Reported measurements

| composition | cell volume V [Å³], experimental |
|---|---|
| ZrIrSi (orthorhombic Co2Si-type, Pnma, Z = 4, Pnma setting, powder X-ray diffraction) | 191.6 |
| W2C (α, C6 type, P-3m1, Z = 1, at 33.3 at.% C) | 36.88 |
| Fe3Al2(SiO4)3 (almandine garnet, Ia-3d, 160 atoms per cell, synthetic, Fe3+-free) | 1531 |
| Th2S3 (Pnma, 20 atoms per cell, diffraction) | 472.2 |
| CaC2 (CaC2 I, tI6, I4/mmm, 6 atoms per cell) | 95.9 |
| Zn3P2 (P42/nmc, 40 atoms per cell, diffraction) | 750.7 |
| IrGe (orthorhombic MnP-type, Pnma, 8 atoms per cell, Pnma setting, single crystal X-ray diffraction) | 122.9 |
| Ce3B2N4 (Immm, Z = 2, X-ray powder photographs) | 241.2 |
| Pu2O2S (Ce2O3 type, P-3m1, Z = 1) | 90.36 |
| PH9N2O4 (P21/c, 64 atoms per cell, diffraction) | 545.2 |
| CuSe (klockmannite, P63/mmc, Z = 6) | 231.7 |
| IrAs3 (skutterudite, Im-3, 32 atoms per cell, 298 K) | 607.1 |